First-principles data

| Compound | Symmetry | Case | Theory | Remark | Result | experiment |
|---|---|---|---|---|---|---|
| Ta₂ReS₄Se₂ | P3m1 | - | r2SCAN+D3(BJ) | doubtful | electron spin polarization in an energy window around E_F -7.84 % | - |
| SbPOCl₈ | Pnma | at 1.5 gigapascals | rVV10 | - | average volume per atom 23.9 Å³ per atom | SbPOCl8 (Pnma) at ambient pressure: volume 26.86 Å³/atom (diffraction) |
| YbBi2O4Br | P4/mmm | at 600 K | r2SCAN | - | lattice thermal conductivity κ_L 3.3 W/mK; lattice contribution to thermal conductivity in the isotopically pure limit 3.4 W/mK; κ_ph with boundary scattering for 100 nm grains 2.8 W/mK; thermal diffusivity due to phonons 1.4 mm²/s; volumetric heat capacity at constant volume 2.32 MJ/(m³ K); heat-capacity-weighted anharmonic phonon linewidth as a percentage of frequency 5.9 | - |
| Ba₆SbS₂Br₃ | C2/m | - | r2SCAN+rVV10 | - | E_form -2.06 eV per atom | - |
| Ni5CuGa6 | Cmmm | - | r2SCAN | - | Re ε_r at 633 nm wavelength 3.2; optical dielectric constant (imaginary part, 633 nm) 14 | - |
| LaMg₂(100)/Cu₂ZnSiTe₄(001) interface | - | - | r2SCAN+rVV10 | - | smallest cross-interface atomic separation 2.73 angstrom; interface dipole (ID) -1.12 eV | - |
| Ca2PtGe3 | P6/mmm | La substituting for Ca (next to 8 Ge and 4 Pt), 1 in 8 | PET-OMAD-S (machine-learned potential) | - | energy of substitution -0.76 eV | - |
| spinel tin nitride(211) surface | Fd3̄m | outermost layer half a layer of Sn₂N₄, subsurface N, from the bulk band edges | HSE06 | - | surface ionization potential (IP) 6.78 eV | Sn3N4 (Fd-3m): surface ionisation energy 5.9 eV (film) |